Calculated properties

## LaPdBi [F-43m]
r2SCAN0 results
isotropic shear modulus: 38.8 GPa
E_iso: 100 GPa
ν_iso: 0.290
elastic stiffness coefficient c11: 142 GPa
elastic stiffness coefficient c12: 48.6 GPa
elastic stiffness coefficient c13: 48.6 GPa
experimental value: Young's modulus = 83 GPa (half-Heusler, polycrystal, PEM)

## w-InN
LAK results
isotropic shear modulus: 63.1 GPa
E_iso: 164 GPa
ν_iso: 0.296
elastic stiffness coefficient c11: 232 GPa
elastic stiffness coefficient c12: 99.6 GPa
elastic stiffness coefficient c13: 80.0 GPa
experimental value: C12 = 104 GPa (wurtzite, 300 K); InN (P63mc): C11 = 225 GPa (film, grazing-incidence inelastic x-ray scattering), C13 = 108 GPa (film, grazing-incidence inelastic x-ray scattering)

## zircon VGdO4
GGA-PBEsol results
isotropic shear modulus: 46.7 GPa
E_iso: 125 GPa
ν_iso: 0.341
elastic stiffness coefficient c11: 234 GPa
elastic stiffness coefficient c12: 46.6 GPa
elastic stiffness coefficient c13: 84.2 GPa

## spessartine garnet Al2Mn3Si3O12
B3LYP results
isotropic shear modulus: 89.4 GPa
E_iso: 228 GPa
ν_iso: 0.274
elastic stiffness coefficient c11: 289 GPa
elastic stiffness coefficient c12: 108 GPa
elastic stiffness coefficient c13: 108 GPa
experimental value: shear modulus = 93.35 GPa (garnet, single crystal, 298 K, Hill average of single-crystal constants, resonance), Poisson's ratio = 0.274 (garnet, single crystal, 298 K, Hill average of single-crystal constants, resonance), C11 = 310 GPa (295 K, Brillouin scattering), C12 = 113.5 GPa (spessartite, garnet, single crystal, 298 K, 95 mol% spessartite)